Computed values

With PBEsol, we obtain for bcc Mo a linear CTE α$_{avg}$ (300 K) of 5.136 ppm/K, a thermodynamic Grüneisen parameter γ$_{th}$ at 300 K of 1.692, a heat capacity at constant pressure (300 K) of 23.79 J/(mol K) and an entropy at 298.15 K of 28.85 J/(mol K). In experiments on it, the linear thermal expansion coefficient is 5.3 10⁻⁶/K (273 to 293 K), the Grüneisen parameter is 1.58 (at normal volume (V/V0 = 1)), the heat capacity is 24.9 J/(mol K) (bcc, 293 K) and the standard entropy is 28.77 J/(mol K) (298 K).
With PBEsol, we obtain for rock-salt NaCl a linear CTE α$_{avg}$ (300 K) of 38.12 ppm/K, a thermodynamic Grüneisen parameter γ$_{th}$ at 300 K of 1.650, a heat capacity at constant pressure (300 K) of 50.54 J/(mol K) and an entropy at 298.15 K of 72.00 J/(mol K). Experimentally, it has a linear thermal expansion coefficient of 41.1 10⁻⁶/K (300 K), a Grüneisen parameter of 1.63 (298 K, from measured expansion, compressibility, heat capacity), a heat capacity of 50.5 J/(mol K) (halite, 300 K) and a standard entropy of 72.8 J/(mol K) (NaCl type, 298 K).
Calculations on L12 PtAu3 (Pm-3m) with PET-OMAD-S (machine-learned potential) yield a linear CTE α$_{avg}$ (300 K) of 12.97 ppm/K, a thermodynamic Grüneisen parameter γ$_{th}$ at 300 K of 2.945, a heat capacity at constant pressure (300 K) of 100.96 J/(mol K) and an entropy at 298.15 K of 179.52 J/(mol K).
With PBEsol, we obtain for hcp Mg (#194) a linear CTE α$_{avg}$ (300 K) of 23.02 ppm/K, a thermodynamic Grüneisen parameter γ$_{th}$ at 300 K of 1.491, a heat capacity at constant pressure (300 K) of 24.50 J/(mol K) and an entropy at 298.15 K of 31.64 J/(mol K). As measured, it has a linear thermal expansion coefficient of 26 10⁻⁶/K (293 to 373 K), a Grüneisen parameter of 1.51 (expansion), a heat capacity of 24.9 J/(mol K) (293 to 324 K, mean over temperature range) and a standard entropy of 32.59 J/(mol K) (298 K).
Calculations on fcc Pt with PBE yield a linear CTE α$_{avg}$ (300 K) of 9.535 ppm/K, a thermodynamic Grüneisen parameter γ$_{th}$ at 300 K of 2.639, a heat capacity at constant pressure (300 K) of 26.04 J/(mol K) and an entropy at 298.15 K of 42.55 J/(mol K). As measured, it has a linear thermal expansion coefficient of 9 10⁻⁶/K (fcc, 293 K), a Grüneisen parameter of 2.54 (fcc), a heat capacity of 25.9 J/(mol K) (298.15 K, evaluated compilation) and a standard entropy of 41.8 J/(mol K) (fcc, 298 K).
With PET-OMAD-S (machine-learned potential), we obtain for ordered Al$_{0.75}$Ga$_{0.25}$Sb (#215) a linear CTE α$_{avg}$ (300 K) of 4.161 ppm/K, a thermodynamic Grüneisen parameter γ$_{th}$ at 300 K of 0.468, a heat capacity at constant pressure (300 K) of 46.10 J/(mol K) and an entropy at 298.15 K of 68.42 J/(mol K).
With PBEsol, we obtain for rock-salt LiCl a linear CTE α$_{avg}$ (300 K) of 41.72 ppm/K, a thermodynamic Grüneisen parameter γ$_{th}$ at 300 K of 1.874, a heat capacity at constant pressure (300 K) of 49.14 J/(mol K) and an entropy at 298.15 K of 57.82 J/(mol K). Experiment gives it a linear thermal expansion coefficient of 44 10⁻⁶/K (rocksalt, 293 K), a Grüneisen parameter of 1.639 (rock salt, 300 K), a heat capacity of 48 J/(mol K) (298.15 K, evaluated compilation) and a standard entropy of 59.33 J/(mol K) (298.15 K).
With PBE, we obtain for rock-salt CsBr (#225) a linear CTE α$_{avg}$ (300 K) of 42.06 ppm/K, a thermodynamic Grüneisen parameter γ$_{th}$ at 300 K of 1.607, a heat capacity at constant pressure (300 K) of 52.60 J/(mol K) and an entropy at 298.15 K of 120.68 J/(mol K). Experiment gives CsBr (CsCl structure, Pm-3m) a heat capacity of 51.8 J/(mol K) (300 K). Experiment gives CsBr (Pm-3m) a linear thermal expansion coefficient of 47.1 10⁻⁶/K (283 K), a Grüneisen parameter of 1.98 and a standard entropy of 113.05 J/(mol K) (298 K).
Calculations on rock-salt CaO (Fm-3m) with PBEsol yield a linear CTE α$_{avg}$ (300 K) of 11.82 ppm/K, a thermodynamic Grüneisen parameter γ$_{th}$ at 300 K of 1.600, a heat capacity at constant pressure (300 K) of 42.86 J/(mol K) and an entropy at 298.15 K of 40.08 J/(mol K). When it is measured, the linear thermal expansion coefficient is 13 10⁻⁶/K (ceramic, 293 to 1273 K), the Grüneisen parameter is 1.35 (300 K), the heat capacity is 42 J/(mol K) (298.15 K, evaluated compilation) and the standard entropy is 38.2 J/(mol K) (lime).
With PBE, we obtain for CdO (#225) a linear CTE α$_{avg}$ (300 K) of 14.02 ppm/K, a thermodynamic Grüneisen parameter γ$_{th}$ at 300 K of 1.998, a heat capacity at constant pressure (300 K) of 46.26 J/(mol K) and an entropy at 298.15 K of 58.94 J/(mol K). Experiment gives it a linear thermal expansion coefficient of 13.2 10⁻⁶/K (293 K), a heat capacity of 43.43 J/(mol K) (B1, 298 K) and a standard entropy of 54.8 J/(mol K) (298.15 K, evaluated compilation).
With PET-OMAD-S (machine-learned potential), we obtain for rock-salt HfN (Fm-3m) a linear CTE α$_{avg}$ (300 K) of 5.400 ppm/K, a thermodynamic Grüneisen parameter γ$_{th}$ at 300 K of 1.495, a heat capacity at constant pressure (300 K) of 39.42 J/(mol K) and an entropy at 298.15 K of 44.58 J/(mol K). Measurements on it find a linear thermal expansion coefficient of 6.9 10⁻⁶/K (cubic B1, 273 to 1273 K), a heat capacity of 40.4 J/(mol K) and a standard entropy of 45.2 J/(mol K) (cubic, 298 K).
Calculations on rock-salt BaO (Fm-3m) with PET-OMAD-S (machine-learned potential) yield a linear CTE α$_{avg}$ (300 K) of 18.09 ppm/K, a thermodynamic Grüneisen parameter γ$_{th}$ at 300 K of 2.095, a heat capacity at constant pressure (300 K) of 48.76 J/(mol K) and an entropy at 298.15 K of 75.02 J/(mol K). In experiments on BaO (Fm-3m), the linear thermal expansion coefficient is 12.8 10⁻⁶/K (NaCl type, mean coefficient on heating, labelled alpha-1000), the Grüneisen parameter is 1.56, the heat capacity is 11.34 cal/(mol K) (298 K) and the standard entropy is 70.2 J/(mol K) (298 K).